| Element | Ionization potential (eV) |
|---|---|
| nickel | 7.64 |
| palladium | 8.34 |
| fluorine | 17.42 |
| barium | 5.21 |